{"formula": "skutterudite CoAs₃", "experimental value": "a = 8.189 Å (skutterudite, X-ray diffraction)", "xc": "r2SCAN meta-GGA", "lattice parameter a [Å]": 8.205}
{"formula": "Hg2Mg3SSe4", "sg": "R3m", "case": "+2.4% uniaxial strain along [0001]", "xc": "HSE06 hybrid DFT", "lattice parameter a [Å]": 4.214, "lattice parameter c [Å]": 52.90, "crystal density [g/cm3]": 5.034, "mean nearest-neighbor separation [Å]": 2.578, "shortest S nearest-neighbour distance [Å]": 2.470, "longest S–X distance (X = first-shell neighbor) [Å]": 2.589}
{"formula": "cubic AlGaNi₂", "sg": "Fm3̄m", "xc": "r2SCAN meta-GGA", "lattice parameter a [Å]": 5.738, "crystal density [g/cm3]": 7.527, "mean nearest-neighbor separation [Å]": 2.485, "minimum pair distance r_min around Ni sites [Å]": 2.485}
{"formula": "hexagonal Ga₂Cu₂ZrHf", "sg": "P6̄m2", "case": "uniaxial strain ∥ [0001]: -0.5%", "xc": "r2SCAN meta-GGA", "lattice parameter a [Å]": 4.197, "lattice parameter c [Å]": 12.74, "crystal density [g/cm3]": 9.162, "mean nearest-neighbor separation [Å]": 2.571, "shortest Cu nearest-neighbour distance [Å]": 2.423, "longest Cu–X distance (X = first-shell neighbor) [Å]": 2.427}
{"formula": "tetragonal TiPbO₃", "sg": "P4mm", "case": "Ge_Pb, site fraction 1/8", "xc": "r2SCAN meta-GGA", "lattice parameter a [Å]": 3.820, "lattice parameter c [Å]": 4.553, "average bond length at the dopant site (8 nearest neighbors) [Å]": 2.570, "relative change in volume per atom [%]": 0.323}
{"formula": "cryolite-type VNa₃F₆", "experimental value": "a = 5.51, b = 5.725 Å (experimental cell quoted from He et al., on the paper's own axes)", "xc": "r2SCAN meta-GGA", "lattice parameter a [Å]": 5.451, "lattice constant b [Å]": 5.726, "lattice parameter c [Å]": 9.532}
{"formula": "monoclinic AgPdF₄", "sg": "C2/m", "xc": "DFT (PBEsol)", "lattice parameter a [Å]": 7.140, "lattice constant b [Å]": 7.103, "lattice parameter c [Å]": 3.418, "crystal density [g/cm3]": 5.562, "mean nearest-neighbor separation [Å]": 2.051, "conventional unit cell angle β [°]": 91.20}
{"formula": "A15 PbNb₃", "experimental value": "a = 5.27 Å (Cr3Si type)", "xc": "DFT-LDA", "lattice parameter a [Å]": 5.268}
{"formula": "orthorhombic Sn₃Ge₂Si", "sg": "Pmm2", "case": "Al_Si (site 1 of 2), site fraction 1/4", "xc": "r2SCAN meta-GGA", "lattice parameter a [Å]": 4.281, "lattice constant b [Å]": 4.297, "lattice parameter c [Å]": 18.53, "average bond length at the dopant site (4 nearest neighbors) [Å]": 2.597, "relative change in volume per atom [%]": 0.630}
{"formula": "monoclinic HgGeTe", "sg": "C2/m", "xc": "DFT (PBEsol)", "remark": "doubtful", "lattice parameter a [Å]": 19.40, "lattice constant b [Å]": 4.044, "shortest Hg nearest-neighbour distance [Å]": 2.927, "longest Hg–X distance (X = first-shell neighbor) [Å]": 3.388}
{"formula": "jadarite LiNaHSiB₃O₈", "xc": "RPBE", "lattice parameter a [Å]": 6.946, "lattice constant b [Å]": 14.207, "lattice parameter c [Å]": 7.935, "lattice angle β [°]": 124.48}
{"formula": "Ta4Mo", "sg": "P-1", "xc": "r2SCAN meta-GGA", "lattice parameter a [Å]": 3.245, "lattice constant b [Å]": 5.440, "lattice parameter c [Å]": 5.441, "crystal density [g/cm3]": 15.54, "mean nearest-neighbor separation [Å]": 2.766, "average distance d_avg from Mo to the 8 nearest atoms [Å]": 2.767}